Simulation summary

Crystal & Space group & Theory & Result & observed \\
\hline
β-AgI & P63mc & r²SCAN & lowest Γ-point phonon frequency excluding acoustic modes (imaginary reported as negative) 17.99 cm⁻¹ & - \\
anti-K2NiF4-type Ca$_{4}$Sb$_{2}$O & - & GGA-PBE & crystallographic density D$_{x}$ 3.85 g/cm³; formation energy ΔE$_{cp}$ relative to the most competing phases -80 meV per atom; cohesion energy 3.94 eV per atom & - \\
InAgCs$_{2}$Cl$_{6}$ double perovskite & #225 & an optimally tuned hybrid (PBE-based, with a spin-orbit correction) & min. direct gap minus E$_{g}$ (optimally tuned hybrid DFT) 0.00 eV & - \\
tetragonal Hg$_{2}$STe & #115 & GGA-PBEsol & B$_{0}$ 49 GPa & - \\
orthorhombic TaLaO$_{4}$ & - & r2SCAN+rVV10 & static relative permittivity 44.2 & TaLaO4 (monoclinic P21/c): static permittivity = 21.2 (ceramic, 300 K, infrared reflectivity fit) \\
tetragonal In$_{2}$MgTe$_{4}$ & #82 & r2SCAN+rVV10 & computed smallest valence-to-conduction band separation at the same k-point 1.70 eV & - \\
hexagonal MnCN$_{2}$ & #194 & HSE & mean atomic volume 11.6 Å^3/atom & - \\
monoclinic SnTl$_{2}$Te$_{2}$ & #8 & r2SCAN+rVV10 & crystallographic density D$_{x}$ 7.83 g/cm³; formation energy ΔE$_{cp}$ relative to the most competing phases 24 meV per atom; cohesion energy 2.93 eV per atom & - \\